| crystal | space group | system | functional | remark | result | measured |
|---|---|---|---|---|---|---|
| ZnHfN2 | R32 | - | DFT (r2SCAN) | - | density 6.89 g/cm³; energy above competing phases 191 meV/atom; cohesive energy 5.34 eV/atom | - |
| non-crystalline 63.4TiO₂-24.2Nb₂O₅-12.4SiO₂ (mol%) | - | - | r²SCAN+rVV10 | a learned potential made the glass | density 3.93 g/cm³ | - |
| Tl4BaCu3O6 | C2/m | - | r²SCAN+U+rVV10 | - | density 7.34 g/cm³ | - |
| SnO2 | Fd-3m | - | DFT (r2SCAN) | - | density 2.91 g/cm³; cohesive energy 4.30 eV/atom | SnO2 (cassiterite, P42/mnm): density = 6.95 g/cm³ (single crystal); SnO2 (tetragonal, P42/mnm): cohesive energy = 4.77 eV per atom (atomization enthalpy at 298 K, thermochemical cycle) |
| Cs₅As₃O₁₀ | P4₁2₁2, no. 92 | - | r²SCAN+rVV10 | - | density 4.73 g/cm³; cohesive energy 4.15 eV/atom | - |
| YPdAu₂ | P4/mmm, no. 123 | - | DFT (r2SCAN) | - | density 12.85 g/cm³; energy above competing phases 131 meV/atom; cohesive energy 4.45 eV/atom; states at Fermi level 0.51 per eV per atom | - |
| MnNi7 | Fm-3m | -0.75% biaxial strain in the (001) plane | DFT (r2SCAN) | - | density 8.982 g/cm³; mean distance to the nearest neighbour 2.465 Å; shortest distance from Mn to its first shell of neighbours 2.465 Å; longest distance from Mn to its first shell of neighbours 2.485 Å; strain normal to the (001) plane 0.857 % | - |
| non-crystalline 61.3Ga₂O₃-38.7ZnO (mol%) | - | - | r²SCAN+rVV10 | a learned potential made the glass | density 5.20 g/cm³ | - |
| CrAl₃ | Pm3̄m, no. 221 | - | DFT (r2SCAN) | - | density 3.74 g/cm³; energy above competing phases 35 meV/atom; cohesive energy 3.73 eV/atom; states at Fermi level 0.31 per eV per atom | - |
| tetragonal BiOBr | P4/nmm | - | DFT (r2SCAN) | - | density 7.728 g/cm³; mean distance to the nearest neighbour 2.618 Å; lattice constant a 3.930 Å; lattice constant c 8.483 Å; mean distance from the Bi site to its 4 nearest neighbours 2.329 Å | density = 8.082 g/cm³ (tetragonal, 288 K), a = 3.92, c = 8.09 Å (PbFCl type) |
| CaGa₄Al₂ | Cmcm, no. 63 | - | DFT (r2SCAN) | - | density 4.46 g/cm³ | - |
| V₃O₄ | I4/mmm, no. 139 | - | DFT (r2SCAN) | - | density 5.28 g/cm³; energy above competing phases 78 meV/atom; cohesive energy 6.10 eV/atom; states at Fermi level 0.57 per eV per atom | - |
| La₃ZnO | Cmcm, no. 63 | - | DFT (r2SCAN) | - | density 6.57 g/cm³; energy above competing phases 39 meV/atom; cohesive energy 4.55 eV/atom; states at Fermi level 0.69 per eV per atom | - |
| Ta₃Fe₂ | I4/mmm, no. 139 | - | DFT (PBEsol) | - | density 14.56 g/cm³; mean distance to the nearest neighbour 2.641 Å; lattice constant a 3.105 Å; lattice constant c 15.49 Å; mean distance from Fe to its 9 nearest neighbours 2.610 Å | - |
| TaCo | Pm3̄m, no. 221 | ε_biax = -3% in the (001) plane | DFT (PBEsol) | not the ground state | density 14.26 g/cm³; mean distance to the nearest neighbour 2.633 Å; shortest distance from Ta to its first shell of neighbours 2.633 Å; longest distance from Ta to its first shell of neighbours 2.633 Å; strain normal to the (001) plane 5.981 % | - |
| MoP₂ | Cmc2₁, no. 36 | - | DFT (r2SCAN) | - | density 5.92 g/cm³; energy above competing phases -21 meV/atom; cohesive energy 4.69 eV/atom; states at Fermi level 0.17 per eV per atom | - |
| V₇Ag | I4/mmm, no. 139 | - | DFT (r2SCAN) | - | density 7.021 g/cm³; mean distance to the nearest neighbour 2.556 Å; lattice constant a 4.246 Å; lattice constant c 12.19 Å; mean distance from the Ag site to its 8 nearest neighbours 2.670 Å | - |
| a-Fe₇₈B₁₇Ta₅ | - | - | DFT (r2SCAN) | a learned potential made the glass | density 8.173 g/cm³; mean coordination 12.33; mean bond length 2.515 Å; formation energy 0.046 eV/atom | - |
| non-crystalline 62Ga₂O₃-38In₂O₃ (mol%) | - | - | r²SCAN+rVV10 | a learned potential made the glass | density 5.92 g/cm³ | - |
| Ti₄VC₅ | R3̄m, no. 166 | - | DFT (r2SCAN) | - | density 5.09 g/cm³; energy above competing phases 10 meV/atom; cohesive energy 7.04 eV/atom; states at Fermi level 0.27 per eV per atom | - |
| Cu₃VSe₄ | P4̄3m, no. 215 | - | DFT (r2SCAN) | - | density 5.33 g/cm³; energy above competing phases -124 meV/atom; cohesive energy 3.88 eV/atom | - |
| AlMn | P4/mmm, no. 123 | - | DFT (PBEsol) | not the ground state | density 5.474 g/cm³; mean distance to the nearest neighbour 2.538 Å; lattice constant a 2.788 Å; lattice constant c 3.196 Å; mean distance from the Al site to its 12 nearest neighbours 2.621 Å | a = 2.773, c = 3.608 Å (powder, synchrotron X-ray diffraction); AlMn (τ (L1_0), P4/mmm): density = 5.2 g/cm³ |
| Cu₂Au₂TiO₄ | P2₁/m, no. 11 | - | r²SCAN+U | - | density 9.56 g/cm³; energy above competing phases 84 meV/atom; states at Fermi level 0.14 per eV per atom | - |
| ThSc₂ | Cmcm, no. 63 | - | DFT (r2SCAN) | - | density 6.49 g/cm³; energy above competing phases 68 meV/atom; cohesive energy 4.60 eV/atom; states at Fermi level 1.62 per eV per atom | - |
| non-crystalline In₁₉Sb₁₉Ge₁₃Se₄₉ | - | - | r²SCAN+rVV10 | a learned potential made the glass | density 5.38 g/cm³ | - |
| La₂PbBi | I4₁/amd, no. 141 | - | r²SCAN+rVV10 | - | density 8.25 g/cm³; energy above competing phases 15 meV/atom; cohesive energy 4.56 eV/atom; states at Fermi level 0.54 per eV per atom | - |
| non-crystalline Si₀.₈Al₀.₂O₀.₃₇₆N₁.₀₁₆ | - | - | r²SCAN+rVV10 | a learned potential made the glass | density 2.945 g/cm³; Young's modulus 215.847 GPa; mean coordination of the cations 4.088; mean bond length 1.751 Å; formation energy -1.571 eV/atom | - |
| Ti₃GeN | Cmcm, no. 63 | - | DFT (r2SCAN) | - | density 5.72 g/cm³; energy above competing phases -36 meV/atom; cohesive energy 5.80 eV/atom; states at Fermi level 0.47 per eV per atom | - |
| wurtzite InP | P6₃mc, no. 186 | - | r²SCAN+rVV10 | - | density 4.75 g/cm³; energy above competing phases -245 meV/atom; cohesive energy 3.44 eV/atom | InP (F-43m): cohesive energy = 155 kcal/mol (four-coordinate structure); InP (zincblende, F-43m): density = 4.78 g/cm³ |
| PbCdSe₂ | P4/mmm, no. 123 | - | DFT (r2SCAN) | - | density 8.162 g/cm³; mean distance to the nearest neighbour 3.146 Å; lattice constant a 3.675 Å; lattice constant c 14.39 Å; mean distance from the Cd site to its 10 nearest neighbours 3.180 Å | - |
| LaMg₂VN₄ | P3₁21, no. 152 | - | DFT (r2SCAN) | - | density 4.50 g/cm³; cohesive energy 5.17 eV/atom | - |
| a-Ti₅₀Cu₂₉B₂₁ | - | - | DFT (r2SCAN) | a learned potential made the glass | density 5.661 g/cm³; mean coordination 11.857; mean bond length 2.640 Å; formation energy -0.172 eV/atom | - |